Simulation summary

1. tetragonal Ra2SrUO6 (space group I4/m, no. 87): hybrid DFT (HSE06) calculated least direct gap 4.22 eV
2. monoclinic CsRb2YBr6 (space group Pc, no. 7): hybrid DFT (HSE06) calculated band gap 5.80 eV
3. cubic perovskite KCaH3: HSE06+D3 calculated least direct gap 4.50 eV, density 1.62 g/cm³, energy above competing phases 62 meV/atom
4. RbLiS (space group P4/nmm): r²SCAN+rVV10 calculated band gap 3.45 eV
5. orthorhombic KLiSiN2 (space group Cccm, no. 66): hybrid DFT (HSE06) net magnetic moment 0.00 μB/atom
6. B2 PdCu (space group Pm-3m, no. 221), biaxially strained by -2.4% in the (001) plane: DFT (PBEsol) (remark: without LO-TO splitting) highest zone-center phonon frequency 235 cm-1
7. tetragonal CaRh2P2 (space group I4/mmm, no. 139): DFT (r2SCAN) resistivity at 300 K of a square wire 8 nm wide in r2SCAN 54.0 μΩ cm
8. tetragonal CuInBr4 (space group P-42c, no. 112): r²SCAN+rVV10 density 4.66 g/cm³, energy above competing phases 44 meV/atom, cohesive energy 2.86 eV/atom
9. orthorhombic NiReO4 (space group Cmmm, no. 65): r²SCAN+U largest atomic moment 1.65 μB, magnetisation 0.00 T, lead of parallel spins over the best other order -19 meV per magnetic atom
10. 4Hc-TaSe2 (space group P63mc), sheet, 1 layer: PBE+D3(BJ) cleavage energy 0.58 J/m2
11. ZnFeTiO4 (space group Imma): r²SCAN+U density 5.05 g/cm³, energy above competing phases 21 meV/atom
12. NaCl-type strontium monotelluride, under 2 GPa: hybrid DFT (HSE06) calculated smallest direct gap 3.116 eV; vs measured: SrTe (Fm-3m) at ambient pressure: smallest direct gap = 3.6 eV (optical spectroscopy)
13. trigonal Si3GeSn2 (11-20) (space group P3m1, no. 156), 4.1 Å film with H-terminated surfaces: PBE+D3 surface ionization energy 5.03 eV
14. AlB3N4 (space group P-43m): TPSS energy of mixing from BN and AlN in the F-43m structure 297.3 meV/atom
15. cubic Ba2BiAlO6 (space group Fm-3m, no. 225): DFT (r2SCAN) density 7.50 g/cm³, energy above competing phases 27 meV/atom, cohesive energy 5.15 eV/atom
16. CdZn2SSe2 (space group I-4m2), on the lattice of MgZn2SSe2: DFT (PBEsol) mean distance to the nearest neighbour 2.406 Å, mean distance from the Cd site to its 4 nearest neighbours 2.587 Å
17. orthorhombic NaAgTe (space group Pnma, no. 62): DFT (r2SCAN) electronic permittivity by r2SCAN 7.82
18. YPO4 (space group I41/amd), on the lattice of YVO4: DFT (PBEsol) (remark: without LO-TO splitting) highest zone-center phonon frequency 959 cm-1; vs measured: unstrained YPO4 (I41/amd): highest zone-centre phonon = 1058 cm⁻¹ (Raman)
19. Rh2O3 (space group R-3c): DFT (r2SCAN) density 7.97 g/cm³, energy above competing phases 7 meV/atom, cohesive energy 4.77 eV/atom; vs measured: density = 8.2 g/cm³ (hexagonal, 298 K)
20. cubic dicopper telluride (space group Fm-3m, no. 225): hybrid DFT (HSE06) (remark: without LO-TO splitting) highest zone-center phonon frequency 106 cm-1
21. hcp Rh (space group P63/mmc): optB88-vdW (remark: doubtful) mean Fermi velocity 3.859 10⁵ m/s
22. V9Ir3Si4 (space group Pmm2): DFT (r2SCAN) formation energy -0.62 eV/atom
23. SrSi2 (space group I41/amd), on the lattice of LaSi2: DFT (PBEsol) mean distance to the nearest neighbour 2.585 Å, mean distance from the Sr site to its 12 nearest neighbours 3.204 Å
24. BiSbTe3 (space group R3m), sheet, 2 layers: CHGNet 0.3.0+D3(BJ) (machine-learned potential) cleavage energy 0.38 J/m2